r2SCAN+rVV10 predicts that Cs3NaPu2Br9 [P-3m1, no. 164] has a D(EF) with spin-orbit interaction of 0.46 per eV per atom.
optB88-vdW predicts that a neutral silicon-on-magnesium antisite defect in MgLaAgSi2 [I-4m2, no. 119] (25-atom simulation cell, with respect to the elemental phases) (remark: doubtful: it includes the strain energy of another functional's geometry) has an E_f of 1.22 eV.
Meep, on r2SCAN predicts that MgTi2O4 [R3m] has a photomask dense-line image contrast of 100 % and a two-pitch best-focus delta of the mask of 21.1 nm.
r²SCAN gives HfTi3P [Pnma, no. 62] a 5d-projected local density of states at the Fermi level per eV per hafnium atom of 0.72, a 3d-projected local density of states at the Fermi level per eV per titanium atom of 0.92 and a 3p-projected local density of states at the Fermi level per eV per phosphorus atom of 0.065.
r²SCAN predicts that Al2NP [R3m, no. 160] (under an applied pressure of 2 GPa) has a change in cell volume of -1.580 %.
GGA-PBEsol predicts that BaPd3Cu2 [P6/mmm] has an elastic shear modulus of 50 GPa and an E of 131 GPa.
r²SCAN predicts that VFe3Mn2Ge2N2 [Fmm2] has a net magnetic moment μ of 1.14 μB per atom.
r2SCAN+rVV10 predicts that bcc W(110)/cubic GaN(110) has a shortest nearest-neighbour distance across the interface of 2.26 Å and an interfacial dipole of 0.978 eV.
SevenNet-0+D3(BJ) (machine-learned potential) gives gamma-TaNO (remark: without LO-TO splitting) a top zone-centre optical mode of 863 cm⁻¹. As measured, TaNO (P21/c) has a highest zone-centre phonon of 835 cm⁻¹ (powder, Raman at ambient conditions).
HSE gives C10H12F8 [P21/c, no. 14] a calculated band gap of 8.81 eV.
r2SCAN with HSE06 band edges predicts that Rh vacancy in RhSbAs [P21/c] (remark: further charges may be stable) has a number of unpaired electrons in the 0 charge state of 1.
LDA+U predicts that La2Si2O7 [C2/m] (on the lattice of La2Ti2O7) has a calculated band gap of 4.23 eV.
r²SCAN gives BaTiRuO6 [P312] (remark: elastically unstable) a 11 component of the elastic stiffness tensor in Voigt notation of 169 GPa, a 12 component of the elastic stiffness tensor in Voigt notation of 127 GPa, a 13 component of the elastic stiffness tensor in Voigt notation of 51.2 GPa, a 33 component of the elastic stiffness tensor in Voigt notation of 96.0 GPa, a 44 component of the elastic stiffness tensor in Voigt notation of 23.3 GPa and a 15 component of the elastic stiffness tensor in Voigt notation of -29.4 GPa.
r2SCAN+rVV10 gives C9H10EuNO12 [P-1] a band gap pressure coefficient of 25.7 meV/GPa, a calculated band gap volume deformation potential of -0.69 eV, a calculated dE_g^dir/d ln V of -0.77 eV, a normalized volume derivative of the magnetic moment, (V/M)(dM/dV) of 0.10 and a bulk modulus under hydrostatic loading of 27.0 GPa.
r2SCAN+U predicts that Sr4CrTaO8 [Cmmm, no. 65] (temperature: 600 K) has a cubic anharmonic force as a percentage of the harmonic force at classical thermal displacements of 19, a percentage share of four-phonon interactions in the scattering of heat-conducting phonons of 22 and a percentage contribution of tunneling to thermal conductivity of 26.
HSE gives a Mg2SeTe(110) slab [I-42d, no. 122] (8.8 Å thick) a calculated direct band gap of 3.464 eV.
r²SCAN gives Zr2PdPt [Pmn21, no. 31] a plasma frequency of 3.00 eV, a root mean square (RMS) electron velocity on the Fermi surface of 3.14 ×10⁵ m/s, an interconnect figure of merit ρλ of 18.5 ×10⁻¹⁶ Ω m², a ħω_p,min of 2.70 eV, a largest principal value of ωp of 3.26 eV and a ρ0λ along the best axis of 15.9 ×10⁻¹⁶ Ω m².
EAM (force field) predicts that Fe3Co5Pd2 [P3m1, no. 156] has a V/N of 12.1 Å3/atom.
GGA-PBEsol predicts that MgZnTe2 [Pmn21] has a heat of formation of -0.59 eV/atom.
r²SCAN predicts that tohdite (Al5O7(OH)) has a heat of formation of -3.07 eV/atom.
r²SCAN predicts that VCoB3 [Cmcm, no. 63] has a crystal density of 6.14 g cm⁻³, a formation energy with respect to competing phases of -4 meV/atom, a cohesive energy of the solid of 6.19 eV/atom and a N(EF) of 0.34 per eV per atom.
r²SCAN predicts that BaGd2PtO5 [P4/mbm, no. 127] (temperature: 600 K) has a single-grain lattice thermal conductivity κl (a axis, 100 nm grain) of 1.5 W m-1 K-1, a lattice thermal conductivity κL of an individual 100 nm crystallite along the b axis of 1.5 W m-1 K-1 and an intragrain lattice thermal conductivity along c for a grain size of 100 nm of 2.0 W m-1 K-1.
r2SCAN with HSE06 band edges predicts that a vacancy on the lithium sublattice in Li2MgBr4 [Cmmm, no. 65] (remark: further charges may be stable) has an emission FWHM at 300 K for electron capture in charge state 0 of 0.73 eV.
r²SCAN gives Ni2PtSe4 [P-1, no. 2] a 11 component of the elastic stiffness tensor in Voigt notation of 155 GPa, a 12 component of the elastic stiffness tensor in Voigt notation of 69.2 GPa, a 13 component of the elastic stiffness tensor in Voigt notation of 72.0 GPa, a 22 component of the elastic stiffness tensor in Voigt notation of 147 GPa, a 23 component of the elastic stiffness tensor in Voigt notation of 61.7 GPa and a 33 component of the elastic stiffness tensor in Voigt notation of 111 GPa.
optB88-vdW predicts that calcium nitride [P-3m1, no. 164] has a V/N of 17.3 Å3/atom.
PET-OMAD-S (machine-learned potential) predicts that La2Ge2S [R-3m, no. 166] has an incompressibility of 74 GPa.
r²SCAN predicts that TiTaB [Cmcm] has a D(EF) with spin-orbit interaction of 0.91 per eV per atom and a SOC-corrected cohesive energy of 6.66 eV/atom.
r2SCAN+rVV10 predicts that Mn6SiPo4 [I4/mmm] has a crystal density of 6.85 g cm⁻³, a formation energy with respect to competing phases of 80 meV/atom and a cohesive energy of the solid of 3.48 eV/atom.
MACE-MPA-0 (machine-learned potential) gives Zr2CrMn2Fe [C2/m, no. 12] a V/N of 14.8 Å3/atom.
HSE predicts that Mo2Ti3Mn [R-3m] (on the lattice of Ta2Ti3Mn) has a lowest zone-center optical phonon frequency (negative if imaginary) of 47.05 cm⁻¹.
r2SCAN+rVV10 predicts that BaSrZnS3 [Pnma, no. 62] (temperature: 300 K) has a lattice thermal conductivity along the a axis of 2.4 W m-1 K-1, a lattice thermal conductivity κl in the b direction of 3.2 W m-1 K-1 and a LTC along the c-axis of 2.0 W m-1 K-1.
r2SCAN+U shifted to the HSE06 gap gives FrNiTiOF5 [Imma, no. 74] an energy at which direct absorption first reaches 1 per micrometre of 4.59 eV, a calculated absorption edge offset above Eg of 0.03 eV, an energy at which direct absorption first reaches 10 per micrometre of 4.81 eV, a direct-transition absorption coefficient α(589 nm) of 0.00 per μm and a photovoltaic efficiency limit of a 0.5 μm film from direct optical transitions of 0.0 %.